Computed values

[DFT-HSE06] Pu2La2O7 (No. 227): calculated direct band gap = 2.96 eV
[DFT-HSE06] Ba2TeSe4 (P21/m): calculated direct band gap = 1.50 eV, calculated E_gap with SO coupling = 1.45 eV, calculated lowest direct energy gap with spin–orbit effects = 1.45 eV
[DFT-r2SCAN] silica (SiO2) (No. 198): calculated direct band gap = 6.41 eV; vs measured: SiO2 (P42/mnm): optical gap 8.75 eV (single crystal, 290 K, optical absorption threshold)
[DFT-HSE06] W4Sb2Se8S3 (R3): calculated direct band gap = 1.97 eV, calculated E_gap with SO coupling = 1.55 eV
[DFT-HSE06] GaScN2 (No. 33): calculated direct band gap = 4.57 eV, ρ = 4.65 g/cm³, energy above the lowest-energy combination of other phases = 186 meV atom⁻¹
[DFT-HSE06] Mo3Ba4S7 (No. 225): calculated direct band gap = 1.70 eV, calculated E_gap with SO coupling = 1.70 eV
[DFT-HSE06] URbGeO5 (No. 15): calculated direct band gap = 3.86 eV
[r2SCAN+rVV10] NpGd3O4Br4 (No. 38): calculated direct band gap = 1.57 eV, calculated E_gap with SO coupling = 1.23 eV
[r2SCAN+rVV10] cesium bismuthide (Cs3Bi) (No. 225): calculated direct band gap = 1.35 eV, calculated E_gap with SO coupling = 0.55 eV; vs measured: band gap 0.55 eV (β)
[DFT-HSE06] Sn3As3P (I213): calculated direct band gap = 1.27 eV, ρ = 5.36 g/cm³
[DFT-HSE06] YSc3O6 (Ia-3): calculated direct band gap = 5.47 eV, calculated E_gap with SO coupling = 5.41 eV
[DFT-HSE06] MgSc2Se4 (Cmcm): calculated direct band gap = 1.75 eV; vs measured: MgSc2Se4 (Fd-3m): band gap 2.3 eV (powder, optical absorption)
[DFT-HSE06] NbBiBa2O6 (No. 148): calculated direct band gap = 3.20 eV, calculated E_gap with SO coupling = 2.75 eV, ρ = 7.14 g/cm³; vs measured: NbBiBa2O6 (double perovskite, R-3): smallest direct gap 3.24 eV (film, UV-vis transmission and reflection), band gap 2.8 eV (film, 300 K, UV-vis-NIR absorption)
[DFT-HSE06] AlGaCu2O4 (No. 164): calculated direct band gap = 3.90 eV
[r2SCAN+rVV10] Zn4Se3S (No. 31): calculated direct band gap = 2.11 eV
[r2SCAN0] samarium scandate (SmScO3) (No. 62) (remark: 4f levels left out): calculated direct band gap = 7.43 eV; vs measured: SmScO3 (Pnma): band gap 5.55 eV (film, ellipsometry)
[DFT-HSE06] In2PtK2O6 (No. 12): calculated direct band gap = 4.09 eV, calculated E_gap with SO coupling = 3.69 eV, calculated lowest direct energy gap with spin–orbit effects = 3.95 eV
[DFT-HSE06] yttrium(III) telluride (Y2Te3) (No. 2): calculated direct band gap = 2.09 eV, calculated E_gap with SO coupling = 1.06 eV, calculated lowest direct energy gap with spin–orbit effects = 1.78 eV
[DFT-HSE06] LuLiS2 (No. 166): calculated direct band gap = 4.21 eV
[DFT-HSE06] Be2CaP2 (No. 164): calculated direct band gap = 2.18 eV, calculated E_gap with SO coupling = 1.36 eV
[DFT-HSE06] LiAlO2 (R-3m): calculated direct band gap = 5.65 eV
[DFT-HSE06] Rb2BeSiSe4 (Fddd): calculated direct band gap = 3.46 eV, calculated E_gap with SO coupling = 3.28 eV
[DFT-HSE06] Ru2Ba3LiO9 (No. 63): calculated direct band gap = 0.70 eV
[r2SCAN+rVV10] BPBr6 (No. 62): calculated direct band gap = 3.13 eV
[DFT-HSE06] Sm(HSeO3)(SeO3)·2H2O (No. 19) (remark: 4f levels left out): calculated direct band gap = 6.04 eV, calculated E_gap with SO coupling = 5.98 eV
[DFT-r2SCAN] NiSrLi2H6 (No. 12): calculated direct band gap = 1.54 eV
[DFT-HSE06] Ta2Sr4O9 (No. 176): calculated direct band gap = 5.99 eV, calculated E_gap with SO coupling = 5.89 eV, calculated lowest direct energy gap with spin–orbit effects = 5.97 eV; vs measured: Ta2Sr4O9 (cubic): band gap 4.81 eV (powder)
[DFT-HSE06] C7H5FN2S (P21/c): calculated direct band gap = 4.28 eV, calculated E_gap with SO coupling = 4.25 eV
[DFT-HSE06] SnMg2SiP4 (No. 82): calculated direct band gap = 2.34 eV
[DFT-HSE06] ScBi3O7 (No. 20): calculated direct band gap = 0.32 eV, calculated E_gap with SO coupling = 0.12 eV, calculated lowest direct energy gap with spin–orbit effects = 0.32 eV
[DFT-HSE06] Al3P3N8 (No. 212): calculated direct band gap = 4.62 eV, ρ = 4.01 g/cm³, energy above the lowest-energy combination of other phases = 95 meV atom⁻¹
[r2SCAN+U] vanadium pentoxide (V2O5) (No. 135): calculated direct band gap = 1.76 eV; vs measured: V2O5 (Pmmn): smallest direct gap 2.3 eV (powder, diffuse reflectance)